Simulation summary

Crystal; Space group; System; Theory; Remark; Result; lab value
Al₅PdFeSr; Imm2, #44; -; r²SCAN; -; "log moment slope with log volume 0.86; hydrostatic bulk modulus 73.0 GPa"; -
InLaF₆; Fm3̄m, #225; -1% biaxial strain parallel to (001); PBEsol; -; "energy relative to the unstrained cell 2.793 meV/atom; mean in-plane stress, positive in tension -2.170 GPa"; -
LaAg₂KCl₆; R3, #146; -; r²SCAN+rVV10 shifted to the HSE06 gap; -; "onset of direct absorption at 1 per μm 4.36 eV; calculated onset above band gap 0.41 eV; onset of direct absorption at 10 per μm 5.18 eV; direct absorption at 589 nm 0.00 per μm; efficiency of an ideal solar cell 0.5 μm thick by direct absorption 0.0 %"; -
Cd₄TeSeS₂; I4̄2m, #121; missing Cd atom; r²SCAN+rVV10 with HSE06 band edges; -; emission width at 300 K (hole capture at charge -2) 0.25 eV; -
Y8Ge3PTe4; R-3m; -; r²SCAN+rVV10; -; "colour CIELAB (L*) 66; colour CIELAB (a*) 2; colour CIELAB (b*) 4; colour CIELAB (C*) 4"; -
body-centered cubic Mo(110)/cuprite Cu₂O(110) stack; -; -; r²SCAN+rVV10 with HSE06 band edges; this method failed a lab check: a barrier's change between two metals on one substrate; "electron barrier 0.909 eV; hole barrier 1.04 eV"; -
YNaSSe; R3m, #160; [0001]–[11̄00] shear strain: +1.5%; LDA; -; median energy of the optical transitions 5.378 eV; -
K₂B₄O₅(OH)₄·H₂O; P1̄, #2; -; r²SCAN; -; "mean Bader basin volume (K) 19.8 Å³; mean Bader basin volume (H) 1.8 Å³; mean Bader basin volume (B) 1.4 Å³; mean Bader basin volume (O) 16.5 Å³"; -
Pd₃Nb₂Se₈; Pbam, #55; substitutional Ce impurity at the Pd site, on the 4g position, fractional coordinates 0.14, 0.28, 0; r²SCAN with HSE06 band edges; further charges may be stable; emission width at 300 K (electron capture at charge +2) 0.23 eV; -
Rh₄FeTiMg₂; P4/mmm, #123; -; r²SCAN; -; "shear modulus 87.6 GPa; Young's modulus 225 GPa; Poisson ratio 0.29; density 8.26 g/cm³; hydrostatic bulk modulus 175 GPa; universal anisotropy index 0.01"; -
CaO; P6₃/mmc, #194; -; r²SCAN; -; "electron density of states mass 0.45 m_e; effective density of conduction states at 300 K 7.7e+18 per cm³; distance to the next conduction band 3.04 eV; hole mass 0.98 m_e; hole density of states mass 1.5 m_e; effective density of valence states at 300 K 4.7e+19 per cm³"; -
GaRu₄Sc₃; P4/mmm, #123; -; r²SCAN; -; "wavelength (dip in reflectance) 570 nm; reflectance (dip in reflectance) 35 %"; -
K3GdAs2S8; C2/c; -; r²SCAN+rVV10; -; "vibrational free energy (50 K) 34 meV/atom; vibrational free energy (100 K) 29 meV/atom; vibrational free energy (200 K) 8 meV/atom; vibrational free energy (298 K) -23 meV/atom; vibrational free energy (600 K) -160 meV/atom; vibrational free energy (1000 K) -401 meV/atom"; -
Pb8Zr5Ti3O24; Pm; K on Pb's site; r²SCAN, against HSE06's band edges; -; "defect's acceptor level, above the valence-band top 0.27 eV; defect's deepest level, from the nearer band edge 0.27 eV"; -
PtRu (110); P4/nmm, #129; 3.8 Å thick; HSEsol; -; density of states within about 0.2 eV of the Fermi level 0.775 states/eV per atom; -
Ru2Co3Pd2; C2/m; -; PBEsol+DMFT; -; "largest lasting moment of a d shell in the paramagnet 1.125 μB; largest instantaneous moment of a d shell 1.736 μB; mass enhancement of the quasiparticles 2.113"; -
In₂Ni₄LaCa₂; C2/m, #12; -; r²SCAN; -; "width of hyperbolic range 0.00 eV; mean interband ε2 from 800 to 2500 nm 31"; -
In2Ga; I4/mcm; -; r²SCAN; -; "colour CIELAB (L*) 95; colour CIELAB (a*) 0.00; colour CIELAB (b*) 0.00; colour CIELAB (C*) 0.00"; -
PaKAs₂; R3̄m, #166; -; r²SCAN+rVV10; -; formation energy -1.0 eV per atom; -
ZrMo2SnTe8; P2/m; at 4 GPa; r²SCAN; -; density of states within about 0.4 eV of the Fermi level 0.569 states/eV per atom; -
frankdicksonite (BaF₂); -; -; r²SCAN; without LO-TO splitting; highest zone-center phonon frequency 243 cm⁻¹; highest zone-centre phonon = 240.9 cm⁻¹ (fluorite, single crystal, 300 K, Raman spectroscopy)
RuSi; R3̄m, #166; -; r²SCAN; -; bulk modulus 281 GPa; -
TiS; I4₁md, #109; -; r²SCAN; -; "density 4.48 g/cm³; energy above competing phases 9 meV/atom; cohesive energy 5.46 eV/atom; states at Fermi level 0.05 per eV per atom"; TiS (rhombohedral, high temperature form): density = 4.5 g/cm³
Cu₂Ba₃O₅; -; (010)-oriented film, ca. 8 Å thick, in the ordered crystal's own setting, outermost Ba sites occupied by Ca; HSE06; -; electron affinity 3.0 eV; -
CuIr₃Ce₂; R3̄m, #166; -; r²SCAN; -; "field gradient Vzz (Cu) -3.63 ×10²¹ V/m²; field gradient's asymmetry (Cu) 0.00; quadrupole coupling size (Cu) 19.3 MHz; highest NQR line (Cu) 9.64 MHz"; -
BaSiAs2; I-42d; temperature: 300; r²SCAN+rVV10; -; "lattice thermal conductivity in its best direction at 300 K by the Boltzmann equation in r2SCAN 2.06 W/(m K); mean lattice thermal conductivity with one isotope of each element at 300 K by the Boltzmann equation in r2SCAN 1.75 W/(m K); share of the heat-carrying phonons' scattering that is by four-phonon collisions at 300 K by the Boltzmann equation in r2SCAN 10.4 %; free path beyond which half of the heat is carried at 300 K by the Boltzmann equation in r2SCAN 11.7 nm; lattice thermal conductivity along a at 300 K by the Boltzmann equation in r2SCAN 2.06 W/(m K); lattice thermal conductivity along b at 300 K by the Boltzmann equation in r2SCAN 2.06 W/(m K)"; -
HfLa₂MgO₆; R3̄, #148; -; PBEsol; -; "lowest optical phonon at the zone centre (negative if imaginary) -61.52 cm⁻¹; mean electronic relative permittivity 4.750; long-wavelength refractive index (mean over directions) 2.179; birefringence (extraordinary less ordinary index) -0.102"; -
HgAgLi₂F₆; P1, #1; -; r²SCAN; -; calculated band gap 1.1 eV; -
CrYO₃; Pnma, #62; uniaxially strained by +1.6% along [100]; HSE06; not the ground state; calculated band gap 4.0 eV; -
OsRb₂F₆; Fm3̄m, #225; -; LDA; -; net magnetic moment 0.2 μB per atom; -
YKF₄; P3₁, #144; -; HSE06; -; calculated band gap 9.2 eV; -
Sr4CaCd; P4/mmm; -; r²SCAN; -; volume 46 Å³ per atom; -